First-principles data

According to HSE06, K3Ho2YO6 (C2/m) (remark: 4f levels left out) has a calculated least direct gap of 5.71 eV.
At the HSE06 level, PuCs2O2Br4 (P21/c, monoclinic) shows a calculated least direct gap of 2.17 eV.
According to HSE06, C11H10N2O5 (P-1) has a calculated least direct gap of 3.61 eV and a calculated band gap with spin-orbit coupling of 3.55 eV.
At the HSE06 level, Ba2YTaS6 (Fm-3m) shows a calculated least direct gap of 1.27 eV, a calculated band gap with spin-orbit coupling of 1.19 eV and a calculated least direct gap with spin-orbit coupling of 1.19 eV.
At the HSE06 level, ordered AgTe1.5S0.5 (Cc, monoclinic) shows a calculated least direct gap of 0.60 eV, a calculated band gap with spin-orbit coupling of 0.32 eV and a calculated least direct gap with spin-orbit coupling of 0.55 eV.
At the revPBE level, FeBaF4 (Cmc21, orthorhombic) shows a calculated least direct gap of 0.64 eV.
According to HSE06, NiNa6O4 (Cc, monoclinic) has a calculated least direct gap of 2.37 eV.
At the HSE06 level, Ba2NpNbO6 (C2/m) shows a calculated least direct gap of 0.85 eV.
At the HSE06 level, PdSrO2 (Cmcm, orthorhombic) shows a calculated least direct gap of 2.77 eV and a calculated band gap with spin-orbit coupling of 2.40 eV.
According to HSE06, TlCr3Se5 (C2/m) has a calculated least direct gap of 1.55 eV and a calculated band gap with spin-orbit coupling of 1.03 eV.
According to HSE06, La2Te4O11 (C2/c, monoclinic) has a calculated least direct gap of 4.87 eV, a calculated band gap with spin-orbit coupling of 4.67 eV and a calculated least direct gap with spin-orbit coupling of 4.84 eV.
According to r²SCAN, Bi2Pb2O7 (Cm, monoclinic) has a calculated least direct gap of 1.15 eV and a calculated band gap with spin-orbit coupling of 1.11 eV.
According to HSE06, Rb2GeTeSe2 (C2/m, monoclinic) has a calculated least direct gap of 2.11 eV, a calculated band gap with spin-orbit coupling of 1.87 eV and a calculated least direct gap with spin-orbit coupling of 1.97 eV.
According to HSE06, WGdRaKO6 (F-43m, cubic) has a calculated least direct gap of 3.87 eV and a calculated band gap with spin-orbit coupling of 3.83 eV.
According to HSE06, PaTe2Br2 (C2/m, monoclinic) has a calculated least direct gap of 0.23 eV.
At the HSE06 level, TiO2 (titania) (C2/m, monoclinic) shows a calculated least direct gap of 4.67 eV. When TiO2 (anatase, I41/amd) is measured, the smallest direct gap is 3.5 eV.
According to HSE06, ZnK3B5O10 (P21/c, monoclinic) has a calculated least direct gap of 6.13 eV and a calculated band gap with spin-orbit coupling of 6.10 eV.
At the r²SCAN level, Si (Pbam) shows a calculated least direct gap of 1.26 eV. Measurements on Si (Fd-3m) find a smallest direct gap of 3.48 eV.
According to HSE06, Os2VNbLi2Ge2 (P-4m2, tetragonal) has a calculated least direct gap of 1.39 eV, a calculated band gap with spin-orbit coupling of 0.58 eV and a calculated least direct gap with spin-orbit coupling of 1.37 eV.
At the HSE06 level, ordered HgSn0.5Si0.5P2 (I-4, tetragonal) shows a calculated least direct gap of 1.17 eV, a calculated band gap with spin-orbit coupling of 1.16 eV and a calculated least direct gap with spin-orbit coupling of 1.16 eV.
At the GW (G₀W₀@HSE06) level, SnIn2ZnSb4 (I-42m, tetragonal) shows a calculated least direct gap of 0.43 eV, a quasiparticle weight at valence top of 0.75 and a quasiparticle weight at conduction bottom of 0.76.
According to HSE06, NpMoO6H2 (P-1, triclinic) has a calculated least direct gap of 2.00 eV.
At the HSE06 level, olivine-type magnesium thioaluminate shows a calculated least direct gap of 4.06 eV and a calculated band gap with spin-orbit coupling of 4.05 eV. In the lab, it shows an optical gap of 4.33 eV (at 13 K, by optical absorption, on a single crystal) and a band gap of 4.33 eV (single crystal, 13 K, optical absorption).
According to r²SCAN, ZnCrO4 (zinc chromate(VI)) (Cmcm, orthorhombic) has a calculated least direct gap of 2.24 eV.